compound	symmetry	system	method	volume [Å³/atom]	measured
Mg2Cd2STe3	Cm	at 0.5 GPa	DFT (r2SCAN)	31.2	-
tetragonal MgPt₆Sb	P4/mmm	-	DFT (r2SCAN)	15.8	-
HfZrN	P3m1	-	DFT (r2SCAN)	15.9	-
Cs3Rb5Te4	Pm	-	HISS+SOC	49.6	-
tetragonal KAgSe	P4/nmm	-	hybrid DFT (HSE06)	26.5	volume 25.84 Å³/atom (diffraction)
tetragonal Y₂AgAu₃	P4mm	-	DFT (r2SCAN)	21.0	-
orthorhombic Sr₂CdPSb	Cmc2₁	-	DFT (PBEsol)	29.2	-
tetragonal Ti₇TaAu₈	P4mm	-	DFT (r2SCAN)	16.9	-
tetragonal CuCdO₂	I4₁/a	-	DFT (r2SCAN)	11.5	-
hexagonal Yb₂Sn	P6₃/mmc	-	DFT (r2SCAN)	28.0	volume 29.41 Å³/atom (diffraction)
rhombohedral FeNi₂Au	R3̄m	(0001)-plane biaxial strain: +1.5%	DFT (r2SCAN)	13.2	-
tetragonal MgAlIn₂	I4̄m2	(001)-plane biaxial strain: +3%	DFT (PBEsol)	22.1	-
B19 VPt	-	-	PET-OMAD-S (machine-learned potential)	13.8	VPt (P4/mmm): volume 14.08 Å³/atom (diffraction)
monoclinic HfTiIr₂Sb₂	Pm	-	DFT (r2SCAN)	20.1	-
tetragonal Y₂MnNi₄Sb₃	P4̄m2	-	DFT (PBEsol)	17.6	-
Cd2TaN3	C2/m	-	SevenNet-0 (machine-learned potential)	13.0	-